Computed values

Formula, Symmetry, Case, Method, Remark, Result, experiment
Cd₅S₄Te, R3m, -, DFT-HSE06, -, calculated lowest direct bandgap 0.686 eV, "CdS0.8Te0.2 (alloy, wurtzite, P63mc): optical gap 2.0 eV (film, direct allowed transition, optical transmission)"
NaICl₂, R3̄m, -, DFT-HSE06, -, calculated lowest direct bandgap 3.622 eV, -
Al₂BP₂As, I4̄m2, "-2.4% biaxial strain in the (001) plane, other dimensions held", DSH, -, calculated lowest direct bandgap 1.617 eV, -
CuZnHgBTe₄, I4̄, -, DFT-HSE06, -, calculated lowest direct bandgap 1.098 eV; harmonic mean of the directional hole effective masses 0.221 m_0, -
In₂GaAlAs₄, I4̄2m, -, DFT-HSE06, -, calculated lowest direct bandgap 1.083 eV, -
beta-HgS, F4̄3m, -, revPBE0, -, calculated lowest direct bandgap 1.142 eV, "HgS (F-43m): optical gap 0.54 eV (film, absorption edge from transmission and reflection)"
GaAl₄As₂Sb₃, Cm, "(010) slab, 8.4 Å film", HISS+SOC, -, calculated lowest direct bandgap 1.653 eV, -
ZnGeP₂, P4̄m2, -, DFT-HSE06, -, calculated lowest direct bandgap 1.182 eV, "ZnGeP2 (I-42d): smallest direct gap 2.34 eV (300 K, reflectance spectra)"
CsLiZrF6, P312, -, GW (G0W0@r2SCAN), -, calculated lowest direct bandgap 10.76 eV, -
KTl2NbSe4, I-42m, -, DFT-HSE06, -, calculated lowest direct bandgap 2.680 eV, -
PdO₂, P6₃mc, +1.5% biaxial strain in the (0001) plane, r2SCAN+rVV10, -, calculated lowest direct bandgap 1.663 eV, -
CdI2-type HfS₂, -, +0.75% uniaxial strain along [11-20], rev-vdW-DF2, -, calculated lowest direct bandgap 1.834 eV, -
Na₄LiI₅, R3̄m, -, DFT-HSE06, -, calculated lowest direct bandgap 4.735 eV, -
ZnTe, -, -, TASK, -, calculated lowest direct bandgap 2.599 eV, band gap 2.3 eV (zincblende)
Mg₃HgSSe₃, Pm, -, LMBJ, -, calculated lowest direct bandgap 2.230 eV, -
wurtzite CdO, -, +4.5% biaxial strain in the (10-10) plane, DFT-r2SCAN, doubtful: the gap is so narrow that the bands may be crossed or inverted, calculated lowest direct bandgap 0.090 eV, unstrained CdO (Fm-3m): smallest direct gap 2.28 eV